DFT results

Formula & Space group & System & Method & Remark & Result & lab value \\
\hline
tetragonal Ga$_{2}$ZnCuRh$_{4}$ & I4mm & - & PET-MAD-S 1.6 (machine-learned potential) & - & G$_{H}$ 82.20 GPa; VRH Young's modulus 215.0 GPa; highest zone-center phonon frequency of the computed cell 255.0 cm^-1; energy difference ΔE with respect to the P4/mmm arrangement having 100% dissimilar-atom pairs 25.61 meV per atom; Hill-averaged Poisson ratio 0.308; aggregate compressional wave velocity V$_{P}$ 5.270 km s⁻¹ & - \\
alpha-quartz SiO$_{2}$ & P3$_{2}$21 & - & PBEsol & without LO-TO splitting & highest phonon wavenumber at q = 0 (without LO–TO splitting) 1134 cm^-1 & highest zone-centre phonon = 1157 cm⁻¹ (1.5 K, infrared reflectivity fit) \\
YOF & P21/c & interstitial Y, in the growth that favours it most & r2SCAN with HSE06 band edges & further charges may be stable & defect formation energy of the +3 charge state for E$_{F}$ at the valence band edge -8.31 eV; defect formation energy of the +2 charge state for E$_{F}$ at the valence band edge -4.38 eV; defect formation energy of the 0 charge state for E$_{F}$ at the valence band edge 5.62 eV; defect formation energy of the -1 charge state for E$_{F}$ at the valence band edge 11.63 eV; defect formation energy of the -2 charge state for E$_{F}$ at the valence band edge 17.54 eV & - \\
Sn-terminated CaSnO$_{3}$(010) (orthorhombic perovskite type) covered by Pt(001) & - & - & r2SCAN+rVV10 & this method failed a lab check: a work of adhesion's change between two substrates & work of separation 2.17 J m-2; work of adhesion (capped at twice the metal surface energy) 2.17 J m-2; Young's contact angle 97 degrees & - \\
Nb3Te on Ge(110) & - & - & r2SCAN & - & energy per unit interface area 0.53 J m-2 & - \\
tetragonal GaRhRuNb & I$\bar{4}$m2 & - & r2SCAN & - & average interband ε₂ between 800 and 2500 nm 13 & - \\
orthorhombic InMg$_{4}$PSe$_{4}$ & Pmn2$_{1}$ & - & r2SCAN+rVV10 & - & ρ 3.58 g/cm^3; formation energy with respect to competing phases 25 meV per atom; atomization energy per atom 3.65 eV per atom & - \\
hexagonal SnAgMg$_{6}$ & P$\bar{6}$m2 & - & r2SCAN & - & C$_{abs}$/V of a small sphere in water (400–700 nm) 8.4 μm²/μm³; C$_{abs}$/V of a small sphere in water (700–1350 nm) 2.5 μm²/μm³ & - \\
rhombohedral perovskite CuLaO$_{3}$ & - & uniaxially strained by +2% along [11$\bar{2}$0] & PET-MAD-S 1.6 (machine-learned potential) & - & energy relative to the unstrained structure 2.180 meV per atom; uniaxial stress σ (positive in tension) 3.288 GPa & - \\
monoclinic Pd$_{2}$MgF$_{8}$ & C2/m & - & r2SCAN & - & elastic stiffness C44 18.7 GPa; elastic stiffness C55 12.5 GPa; elastic stiffness C66 25.2 GPa; elastic stiffness C15 -20.0 GPa; elastic stiffness C25 2.9 GPa; elastic stiffness C35 -6.3 GPa & - \\
HgAl4O7 & C2/c & - & r2SCAN & - & effective mass of electrons at an angle of 18° to the normal of the ab plane 0.45 m0; conduction-band effective mass along b 0.50 m0; electron effective mass at 18° from the a axis 0.56 m0 & - \\
BiF4 & I41/amd & - & r2SCAN & - & real part of the relative permittivity at 633 nm 2.0; imaginary relative permittivity (2nk) at 633 nm 0.03 & - \\